| composition | unit-cell volume [Å³], experimental |
|---|---|
| CoZr2 (CuAl2 type, I4/mcm, 12 atoms per cell) | 223.5 |
| BaCu13 (cubic NaZn13 type, Fm-3c, Z = 8, powder XRD) | 1614 |
| YInAu2 (Fm-3m, Z = 4, diffraction) | 329.2 |
| B12P2 (rhombohedral, R-3m, hexagonal axes, 42 atoms per cell) | 367.9 |
| HgTe (coloradoite, F-43m, Z = 4) | 268.1 |
| SiC (6H, P63mc, 12 atoms per cell, ceramic, X-ray diffraction) | 124.2 |
| OsS2 (cubic, Pa-3, 12 atoms per cell) | 177.4 |
| K2ScSi2O6F (P42/mnm, Z = 4, 293 K, diffraction) | 668 |
| PuP (fcc, Fm-3m, 8 atoms per cell) | 181.7 |
| InN (P63mc, 4 atoms per cell) | 61.53 |
| BaCoPO4F (P212121, 32 atoms per cell, 120 K, diffraction) | 419.1 |
| HoInRh (P-62m, Z = 3, diffraction) | 186.5 |
| Ti (P63/mmc, 2 atoms per cell, 293 K) | 35.3 |
| B13P2 (B4C type, rhombohedral, R-3m, Z = 3, hexagonal axes) | 367.5 |
| FeSi (fersilicite, P213, Z = 4) | 89.92 |
| Cs2TaCl6 (Fm-3m, Z = 4, 200 K, diffraction) | 1084 |